Computed values

When hexagonal Ta3AlB8 [P6/mmm, No. 191] is calculated with PET-OMAD-S (machine-learned potential) (remark: without LO-TO splitting), the highest Γ-point phonon frequency is 866 cm^-1.
We ran r2SCAN+rVV10 on triclinic NbP2Se6 [P1, No. 1] and found that its elastic modulus c24 is 0.2 GPa, its elastic modulus c25 is -2.5 GPa, its elastic modulus c26 is -0.4 GPa, its elastic modulus c34 is 0.2 GPa, its elastic modulus c35 is 0.3 GPa and its elastic modulus c36 is -0.2 GPa.
We ran DFT-r2SCAN on Bi6NbO12 [R-3] and found that its heat of formation is -1.54 eV per atom.
We ran r2SCAN with HSE06 band edges on an O vacancy (V_O) in triclinic Ca2(Se2O5)(SeO3) [P-1, No. 2] (site multiplicity 2, Wyckoff letter i, coordinates 0.25, 0.07, 0.96) (remark: further charges may be stable) and found that its ZPL energy for electron capture by the +1 charge state is 2.86 eV, its Franck–Condon relaxation energy on electron trapping by the +1 charge state is 1.15 eV, its average phonon energy for electron capture in charge state +1 is 64 meV, its classical CC-diagram barrier to nonradiative electron trapping by a defect of charge +1 is 0.63 eV, its luminescence peak if a centre of charge +1 captures an electron radiatively is 1.71 eV and its PL band width W(300 K) for electron capture by the +1 state is 0.70 eV.
We ran Boltzmann equation in r2SCAN on marcasite-type ruthenium diarsenide and found that its wave-like tunneling fraction of the lattice thermal conductivity at room temperature from the Boltzmann transport equation with r2SCAN is 0.25 %, its max/min LTC anisotropy at room temperature (DFT-r2SCAN + BTE) is 1.10, its κ_lat along the lowest-conductivity axis (T = 300 K, BTE, r²SCAN) is 33.49 W m⁻¹ K⁻¹, its average frequency-normalised phonon linewidth at room temperature (Boltzmann transport, r2SCAN) is 0.26 % and its κ_l,avg at room temperature (r²SCAN) is 34.6 W m⁻¹ K⁻¹. In experiments on it, the thermal conductivity is 16 W/(m K) (polycrystal, 295 K, laser flash).
We ran optB86b-vdW on trigonal Bi4GeTe7 [P-3m1, No. 164] and found that its net spin moment is 0.00 μB per atom.
We ran HSE03 on cubic Mo6ZnSi [Pm-3, No. 200] and found that its density of states within about 0.2 eV of the Fermi energy is 0.367 states/eV per atom.
We ran DFT-r2SCAN on trigonal Sc3Zn2Ga [P-3m1, No. 164] and found that its reflectivity (450 nm) is 50 %, its reflectivity (550 nm) is 52 %, its reflectivity (633 nm) is 55 % and its reflectivity (650 nm) is 55 %.
We ran DFT-r2SCAN on the (210) surface of Sc5Ir4Si10 [P4/mbm] and found that its surface energy per unit area is 1.71 J/m².
When BaEu2PtO5 [P-4b2] is calculated with DFT-r2SCAN, the root-mean-square displacement of Ba along one axis at 298 K is 0.091 Å, the root-mean-square displacement of Eu along one axis at 298 K is 0.071 Å, the root-mean-square displacement of Pt along one axis at 298 K is 0.062 Å and the root-mean-square displacement of O along one axis at 298 K is 0.098 Å.
We ran r2SCAN+rVV10 on In4AtBr3 [Cmmm] and found that its electron effective mass for density of states calculations is 0.34 m0, its conduction-band effective DOS at room temperature is 5.1e+18 cm⁻³, its energy separation between the two lowest conduction bands is 0.08 eV, its m_h* is 0.24 m0, its hole density-of-states effective mass is 0.32 m0 and its effective density of states in the valence band at room temperature is 4.5e+18 cm⁻³.
When a-ZnInSnOx (Zn:In:Sn = 64:18:18) is calculated with r2SCAN+rVV10 (remark: a learned potential made the glass), the ion-clamped dielectric constant is 4.40 and the ε_s is 15.3.
When rhombohedral In2ZrN2 [R-3m, No. 166] is calculated with rVV10, the lowest optical phonon frequency at Γ (imaginary shown as negative) is 26.78 cm^-1.
When MgO(100) (Fm-3m)/Ba3In2O6(001) (I4/mmm) is calculated with r2SCAN+rVV10, the work of separation (WoS) is 0.81 J/m², the shortest nearest-neighbor distance across the interface is 2.12 Å and the interface dipole is 1.37 eV.
We ran r2SCAN shifted to the HSE06 gap on tetragonal Rb2Cu2CrS4 [P42/mcm, No. 132] and found that its theoretical absorption onset relative to the band gap is 0.52 eV, its direct absorption onset at α = 10 μm⁻¹ is 1.90 eV, its direct absorption coefficient at 589 nm is 13 per μm and its η_max of an ideal 0.5 μm thick solar cell (direct transitions only) is 18.1 %.
We ran r2SCAN+rVV10 shifted to the HSE06 gap on rhombohedral RbCeTe2 [R-3m, No. 166] and found that its theoretical absorption onset relative to the band gap is 0.91 eV, its direct absorption onset at α = 10 μm⁻¹ is 3.65 eV, its direct absorption coefficient at 589 nm is 0.00 per μm and its η_max of an ideal 0.5 μm thick solar cell (direct transitions only) is 5.8 %.